First-principles data

crystal	symmetry	system	theory	result	experimental value
NbVSnC	P-3m1	-	r2SCAN	states at Fermi level with spin-orbit coupling 0.52 per eV per atom	-
Cu<sub>3</sub>Mg(OH)<sub>6</sub>Cl<sub>2</sub>	P-3m1	-	r2SCAN+rVV10	bulk over shear modulus 1.78; longitudinal sound speed 5.16 km/s; transverse sound speed 2.92 km/s; mean sound speed 3.25 km/s; Debye temperature 441 K; minimum lattice thermal conductivity 1.3 W/(m K)	-
Rb<sub>2</sub>SeO<sub>2</sub>F<sub>4</sub>	I4/mmm	-	r2SCAN+D3(BJ)	lowest optical phonon at the zone centre (negative if imaginary) 74.22 cm⁻¹; mean electronic relative permittivity 2.186; long-wavelength refractive index (mean over directions) 1.479; birefringence (extraordinary less ordinary index) 0.023	-
cubic antiperovskite Mg<sub>3</sub>AsN	-	holes	r2SCAN + SOC	Seebeck coefficient at 900 K (doping 1e+18 per cm³) 650 μV/K; Seebeck coefficient at 900 K (doping 1e+19 per cm³) 453 μV/K; Seebeck coefficient at 900 K (doping 1e+20 per cm³) 266 μV/K; Seebeck coefficient at 900 K (doping 1e+21 per cm³) 135 μV/K	-
Cu<sub>2</sub>GeS<sub>2</sub>Se	Imm2	+1% biaxial strain in the (001) plane, other dimensions held	LDA	density of states within about 0.2 eV of the Fermi level 0.060 states/eV per atom; energy relative to the unstrained cell 2.142 meV/atom; mean in-plane stress, positive in tension 1.753 GPa	-
Ti<sub>6</sub>CN	C2/m	-	r2SCAN	electrons per atom (filled shells, Ti 3d) 2.8; band centre from the Fermi level (filled shells, Ti 3d) -1.55 eV; electrons per atom (filled shells, C 2p) 3.4; band centre from the Fermi level (filled shells, C 2p) -3.61 eV; electrons per atom (filled shells, N 2p) 4.2; band centre from the Fermi level (filled shells, N 2p) -5.33 eV	-
CuIn<sub>4</sub>SbS<sub>8</sub>	R3m	-	r2SCAN	states at the Fermi level 0.018 per eV per atom	-
ZrW<sub>5</sub>Mo<sub>6</sub>	Immm	-	r2SCAN	plasma frequency 5.91 eV; rms Fermi velocity 7.12 ×10⁵ m/s; resistivity times mean free path 10.8 ×10⁻¹⁶ Ω m²; lowest plasma frequency 5.67 eV; highest plasma frequency 6.09 eV; resistivity times mean free path along best axis 10.1 ×10⁻¹⁶ Ω m²	-
Mg<sub>3</sub>(PO<sub>4</sub>)<sub>2</sub>	P-1	-	r2SCAN	nearest neighbours (P–O) 1.52 Å; nearest neighbours (Mg–O) 1.95 Å	-
Cu<sub>3</sub>Sn	Pm-3m	-	r2SCAN	shear modulus 46 GPa; Young's modulus 122 GPa	Cu3Sn (Pmmn): shear modulus = 46.7 GPa (ultrasonic pulse-echo); Cu3Sn (phase not stated): Young's modulus = 134.2 GPa (nanoindentation)
AlGaNb<sub>2</sub>O<sub>8</sub>	Cm	-0.5% uniaxial strain along [001]	TASK	computed band gap 4.39 eV	-
rhombohedral Al₉Ni₃Er	R32	(10-10) face, nonmagnetic calculation	r2SCAN	work function 4.44 eV	-